Calculated properties

## Er2Rh3SiH2 [No. 8]
r2SCAN results
density: 10.30 g/cm³
states at Fermi level: 0.309 per eV per atom

## 2H-Si, pressurized to 2 GPa
PBEsol results
lowest optical phonon at the zone centre (negative if imaginary): 87.93 cm⁻¹

## W2Ni3Os3 [No. 187]
PBE results
formation energy: 0.0 eV per atom

## Li2PbSnTe3 [Pnma]
r2SCAN+rVV10 results
magnetic moment: 0.0 μB per atom

## LiBO2 [No. 167]
r2SCAN results
volume: 9 Å³ per atom
measured: LiBO2 (P21/c): volume 9.26 Å³/atom (diffraction)

## rock-salt YAs [Fm-3m]
PBEsol results
remark: without LO-TO splitting
highest zone-center phonon: 190 cm⁻¹

## TlCrCl3 [No. 20]
r2SCAN+U results
largest atomic moment: 3.48 μB
magnetisation: 0.00 T
lead of parallel spins over the best other order: -6 meV per magnetic atom

## KNaSiF6 [P4/nmm]
r2SCAN results
density: 2.62 g/cm³
energy above competing phases: 12 meV/atom
cohesive energy: 4.69 eV/atom

## B-type Tm2O3, gap: HSE06, wavelength: 589, thickness: 500
PBE with independent particles and HSE06's gap, at 589 nm results
remark: 4f levels left out
refractive index at 589 nm, if that lies below the direct gap: 2.00
birefringence at 589 nm, if that lies below the direct gap: 0.039

## ThPdSn [No. 186]
r2SCAN results
formation energy: -0.9 eV per atom

## B2 CuPd
revPBE results
density of states within about 0.2 eV of the Fermi level: 0.649 states/eV per atom
mean Fermi velocity: 3.873 10⁵ m/s
Drude plasma energy (mean over directions): 5.958 eV
resistivity times mean free path, ρλ (mean over directions): 8.784 10⁻¹⁶ Ω m²

## Sb2SSeTe [No. 160], +0.75% isotropic strain within the (0001) plane
MACE-MPA-0+D3(BJ) (machine-learned potential) results
lowest optical phonon at the zone centre (negative if imaginary): 58.04 cm⁻¹

## CaFe2O4-type SrY2O4
DD-r2SCANH with spin-orbit coupling results
theoretical band gap: 6.5 eV
measured: band gap 6.1 eV (vacuum-ultraviolet reflectance)

## TaVC2 [R-3m]
r2SCAN+rVV10 results
volume: 10 Å³ per atom

## 6H-CdI2 [No. 164], free-standing 2D crystal, 1 ML
PBE+D3(BJ) results
cleavage energy: 0.2 J/m²

## Ba2HoSbO6 [No. 225]
r2SCAN results
volume: 15 Å³ per atom